r2SCAN predicts that tetragonal CaNiZnSi2 (I-4m2, no. 119) has a magnitude of the Ni quadrupole coupling constant of 1.78 MHz, a highest nuclear quadrupole resonance frequency of nickel of 0.892 MHz, a main component V_zz of the EFG tensor at Zn of -0.91 ×10²¹ V/m², a Zn-site field-gradient asymmetry parameter of 0.00, a magnitude of the Zn quadrupole coupling constant of 2.67 MHz and a highest nuclear quadrupole resonance frequency of zinc of 0.802 MHz.
r2SCAN gives rhombohedral NaSr3Mg8 (R3m, no. 160) a d_NN(Mg–Mg) of 3.17 Å, a minimum strontium–magnesium bond distance d_min of 3.68 Å and a minimum sodium–magnesium bond distance d_min of 3.70 Å.
PBEsol predicts that hexagonal MgCdZnTe3 (P63mc, no. 186) has an average electron effective mass of 0.10 m0.
r2SCAN gives hexagonal CaBi4Si3O13 (P63, no. 173) (at 300 K) an a-axis lattice thermal conductivity of a single 100 nm grain of 1.0 W m⁻¹ K⁻¹, a phonon thermal conductivity in the b direction inside one 100 nm grain of 1.0 W m⁻¹ K⁻¹ and a κ_L ∥ c (within one 100 nm grain) of 0.92 W m⁻¹ K⁻¹.
r²SCAN+rVV10 predicts that triclinic C26H16N2S2 (P-1, no. 2) has an electron DOS mass m_de of 4.0 m0, an effective density of states in the conduction band at 300 K of 2e+20 cm^-3, a spacing of the two lowest CBs of 0.46 eV, a hole effective mass of 1.5 m0, a hole DOS mass m_dh of 8.1 m0 and a N_v at 300 K of 5.8e+20 cm^-3.
r2SCAN predicts that orthorhombic ScSb3S6 (Cmc21, no. 36) has a net spin moment of 0.00 μB per atom.
r2SCAN gives orthorhombic MgZnSnO4 (Imma, no. 74) (at 300 K) a median mean free path of heat carriers of 140 nm, a median group velocity of heat-carrying phonons of 3.5 km s⁻¹ and a median phonon lifetime (heat-carrying modes) of 37 ps.
r2SCAN gives tetragonal TiNb2Cu (P4mm, no. 99) (remark: metallic, and in good metals electrons carry most of the heat) a K/G of 3.17, a P-wave velocity V_P of 5.28 km s⁻¹, a v_t of 2.49 km s⁻¹, a mean sound velocity v_m of 2.80 km s⁻¹, a T_D of 330 K and a minimum lattice contribution to the thermal conductivity of 0.89 W m⁻¹ K⁻¹.
PBEsol+DMFT gives hexagonal WNb2S6 (P-6m2, no. 187) (at 2 GPa) a maximum PM-phase persistent d-shell moment of 0.218 μB, a maximum instantaneous local moment of a d shell of 1.689 μB and a quasiparticle mass enhancement of 1.130.
PET-OMAD-S (machine-learned potential) predicts that orthorhombic Tl2PdSe2 (Immm, no. 71) has a lowest Γ-point phonon frequency excluding acoustic modes (imaginary reported as negative) of 21.94 cm^-1.
r2SCAN gives Sc6CoAg2 (Amm2) a minimum scandium–cobalt bond distance d_min of 2.54 Å and a minimum scandium–silver bond distance d_min of 2.87 Å.
PBEsol0 predicts that rhombohedral Zn2Cr3AlSe8 (R-3m, no. 166) has a computed largest energy gap near the Fermi level of 1.970 eV, a computed occupied-unoccupied gap of 1.970 eV and a maximum local spin moment of 3.125 μB.
BLYP gives monoclinic Rb2O4ICl (C2/m, no. 12) (remark: doubtful: it includes the strain energy of another functional's geometry) a mixing enthalpy with respect to Cmcm RbO2Cl and Cmcm RbO2I of 18.02 meV per atom.
HSE06 gives the (10-10) surface of TaFeB (P-62m) (20.5 Å film) a computed E_g of 0.00 eV.
r²SCAN + SOC gives hexagonal MgNi3B2 (P6422, no. 181) (remark: The undoped crystal's own electrons and holes change the coefficient by 10 μV/K or more up to 10²¹ per cm³ at 300 K, up to 10²¹ at 600 K and up to 10²¹ at 900 K, and the second set's often at heavier doping and lower temperature too. Those values hang on the overlap, and on giving electrons and holes the same relaxation time. r2SCAN can close a real gap) an intrinsic S at 300 K of 28 μV K⁻¹, an intrinsic S at 600 K of 35 μV K⁻¹ and an intrinsic S at 900 K of 26 μV K⁻¹.
rMS-RPBEl predicts that rhombohedral Ga4AlP5 (R3m, no. 160) has a hole effective mass (harmonic mean over directions) of 0.254 m0.
PBEsol predicts that chalcopyrite BeSiN2 (-1% biaxial strain in the (110) plane) has a cell volume per atom of 8.2 Å3/atom. When unstrained BeSiN2 (Pna21) is measured, the volume is 8.36 Å³/atom (diffraction).
r2SCAN gives monoclinic CaLa2RhO6 (P21/c, no. 14) a number of 5d electrons per lanthanum atom in filled states of 1.2, an occupied La 5d band center relative to the valence band maximum of -3.47 eV, a number of 4f electrons per lanthanum atom in filled states of 0.2, an occupied La 4f band center relative to the valence band maximum of -2.55 eV, a number of 4d electrons per rhodium atom in filled states of 6.9 and an occupied Rh 4d band center relative to the valence band maximum of -3.37 eV.
r²SCAN+rVV10 gives monoclinic KCrSnTe3 (P21/m, no. 11) a minimum chromium–tellurium bond distance d_min of 2.76 Å, a minimum tin–tellurium bond distance d_min of 2.88 Å and a minimum potassium–tellurium bond distance d_min of 3.39 Å.
r2SCAN gives tetragonal SrCaRu2Ge2 (P4mm, no. 99) a magnitude of the Ca quadrupole coupling constant of 0.536 MHz, a highest nuclear quadrupole resonance frequency of calcium of 0.115 MHz, a main component V_zz of the EFG tensor at Ru of 7.54 ×10²¹ V/m², a Ru-site field-gradient asymmetry parameter of 0.00, a magnitude of the Ru quadrupole coupling constant of 83.9 MHz and a highest nuclear quadrupole resonance frequency of ruthenium of 25.2 MHz.
r2SCAN predicts that tetragonal ScNiCuSi2 (I-4m2, no. 119) has a main component V_zz of the EFG tensor at Si of -0.58 ×10²¹ V/m² and a Si-site field-gradient asymmetry parameter of 0.27.
r2SCAN predicts that a (111) slab of cubic MgAg2Sn (Fm-3m, no. 225) (remark: perhaps lowered by a distortion) has a surface energy of 0.53 J/m².
LDA gives KNaPbHgCl6 (R3) (remark: doubtful: it includes the strain energy of another functional's geometry) a ΔH_f of -1.41 eV per atom.
r²SCAN+U predicts that CaLaMnWO6 (Pc) has a bulk modulus B_0 of 150 GPa.